First-principles data

At the r2SCAN level, BaCaAuGa in R3m (on the lattice of BaCaIrGa) shows an intrinsic resistivity at 300 K of 127.8 μΩ cm.
At the PBEsol level, α-V2O5 in Pmmn (+1.5% biaxial strain in the (100) plane) shows a lowest zone-center optical phonon frequency (negative if imaginary) of 66.16 cm^-1, an orientationally averaged electronic relative permittivity εr,∞ of 5.337 and a n_avg (long-wavelength limit, mean over directions) of 2.310. Experimentally, unstrained V2O5 (Pmmn) has an electronic permittivity of 4 and a refractive index of 2.42.
At the r2SCAN level, LuRuO4 in P21/c shows a TN of 254 K, a mean-field ordering temperature of 523 K, a Weiss constant θ of -622 K, a magnon band width of 110 meV, a highest magnon speed of 41 km s⁻¹ and a min. magnon speed of 13 km s⁻¹.
At the r2SCAN level, the Zr-Rh compound Zr7Rh3 in No. 186 shows a lowest E_f (antisite pair) of 1.40 eV.
According to r2SCAN+U, KV(SO4)2 in R-3 has a me* (∥ ab) of 7.4 m_e.
According to HSE06, wolframite-type GaTaO4 in P2/c (+2% biaxial strain in the (010) plane) has a unit-cell parameter a of 4.688 angstrom, a b-axis lattice constant of 5.475 angstrom, a c-axis lattice parameter of 5.063 angstrom, a theoretical density of 8.042 g/cc, an average nearest-neighbor distance of 1.943 angstrom and a shortest O nearest-neighbour distance of 1.907 angstrom. As measured, GaTaO4 (P2/c) has a = 4.592, b = 5.569, c = 4.965 Å (powder, Rietveld refinement, on the paper's own axes).
At the r2SCAN+rVV10 with HSE06 band edges level, the point defect Si_Ga in ordered Ga0.875Al0.125Sb in No. 216 (site 4a at 0 0 0, in the growth that favours it most) shows a formation energy (charge +1, Fermi level at VBM) of 0.34 eV, a formation energy (charge 0, Fermi level at VBM) of 1.26 eV and a formation energy (charge -1, Fermi level at VBM) of 2.64 eV.
At the r2SCAN level, BaPr2MnS5 (barium praseodymium manganese sulfide) in No. 140 (remark: 4f levels left out; 4f moments left out) shows a slope of Eg versus pressure of -43.2 meV/GPa, a theoretical band-gap deformation potential dE_g/d ln V of 2.67 eV, a theoretical logarithmic volume derivative of the minimum direct bandgap of 1.81 eV, a volume scaling exponent of the magnetic moment of 0.09 and a B of 61.9 GPa.
At the r2SCAN level, the Mg-Pd-Ag-Au compound Mg4PdAg2Au in No. 166 shows a Fermi-level DOS projected onto Pd 4d orbitals (per eV per Pd atom) of 0.12, a Fermi-level DOS projected onto Ag 4d orbitals (per eV per Ag atom) of 0.024 and a Fermi-level DOS projected onto Au 5d orbitals (per eV per Au atom) of 0.040.
According to PBEsol, the Ag-In-Sn compound AgInSn in No. 216 has a ΔHf of -0.03 eV per atom.
According to r2SCAN+rVV10, Ta2PtSe4S2 in No. 12 has a mean imaginary dielectric constant ε₂ due to interband transitions at wavelengths of 800 to 2500 nm of 4.2.
According to r2SCAN, Sr2Cu2O5 (strontium copper oxide) in No. 55 has a root-mean-square displacement of Sr along one axis at 298 K of 0.078 angstrom, a root-mean-square displacement of Cu along one axis at 298 K of 0.067 angstrom and a root-mean-square displacement of O along one axis at 298 K of 0.095 angstrom.
At the r2SCAN+U+rVV10 level, InTiVI6 (indium titanium vanadium iodide) in No. 5 shows a net magnetization of 0.44 μ_B/atom.
According to r2SCAN with HSE06 band edges, Zn2WO4 (zinc tungsten oxide) in No. 15 has an EC − EF at the n-type dopability limit of 0.41 eV.
According to r2SCAN, TbAu2Si2 in I4/mmm (remark: 4f levels left out) has a theoretical bandgap of 0.00 eV.
According to r2SCAN+rVV10, CsHg3Br7 (cesium mercury bromide) in No. 12 has a ΔHf of -0.81 eV per atom.
According to r2SCAN+rVV10 with HSE06 band edges, the point defect Si_Ga in GaTeF in No. 6 (site 1b at 0.14 0.5 0.52) (remark: further charges may be stable) has a (−/+) CTL above the VBM of 2.19 eV and a (−/+) CTL below the CBM of 0.69 eV.
At the HSE06 level, a random solid solution of Sc0.625Y0.375AlO3 in No. 62 shows a theoretical bandgap of 6.54 eV.
At the r2SCAN+rVV10 level, Pb2ZrTiO6 (100) (I4mm) [perovskite (110)] on top of Na2S5 (110) (Pnma) shows a shortest nearest-neighbor distance across the interface of 2.28 angstrom.
According to r2SCAN, Cs4OsO6 (cesium osmium oxide) in No. 167 has a cell volume per atom of 22.5 A^3/atom.
At the r2SCAN+U level, K2MnCl6 (potassium manganese chloride) in No. 225 (remark: without LO-TO splitting) shows a highest-frequency Γ mode without LO–TO splitting of 352 cm^-1.
At the r2SCAN level, MnIn2IO8 in No. 65 shows a magnitude of the In quadrupole coupling constant of 174 MHz, a highest ν_NQR(In) of 28.8 MHz, a principal component of the electric field gradient at the iodine site of 5.50 ×10²¹ V/m², an iodine electric field gradient (EFG) asymmetry parameter of 0.54, a magnitude of the I quadrupole coupling constant of 91.5 MHz and a highest ν_NQR(I) of 26.1 MHz.
At the r2SCAN+U level, Ca3Fe3(AsO4)4 in No. 14 shows a ΔHf of -2.06 eV per atom.
At the r2SCAN+rVV10 shifted to the HSE06 gap level, CuInZrTe3 (copper indium zirconium telluride) in No. 11 shows a long-wavelength refractive index of 4.24, an ε∞ of 18.0, an index of refraction n for 589 nm light of 4.40, a Δn (long-wavelength limit) of 0.628, a Δn at 589 nm of 0.368 and a photon energy at which the direct absorption coefficient reaches 1 μm⁻¹ of 0.48 eV.